1. rhombohedral SbGa<sub>3</sub>P<sub>3</sub>As (R3m): PET-OMat-S (machine-learned potential) volume per atom 24 Å³/atom
2. In2AlAs3 (I4/mmm): r2SCAN-L volume per atom 22 Å³/atom
3. orthorhombic Co3Ga2Nd (#65): r2SCAN volume per atom 16 Å³/atom
4. tetragonal In<sub>3</sub>BN<sub>2</sub>P<sub>2</sub> (P-4m2): HSE06 volume per atom 17 Å³/atom
5. A15 Mo<sub>3</sub>Ga: r2SCAN-L volume per atom 15 Å³/atom; vs measured: volume = 15.05 Å³/atom (35 K, diffraction)
6. MgNbSb (P4/nmm): rSCAN volume per atom 22 Å³/atom
7. monoclinic BaCuPdF<sub>6</sub> (C2): r2SCAN volume per atom 16 Å³/atom
8. LiEu3(SO4)4 (Pm): r2SCAN volume per atom 12 Å³/atom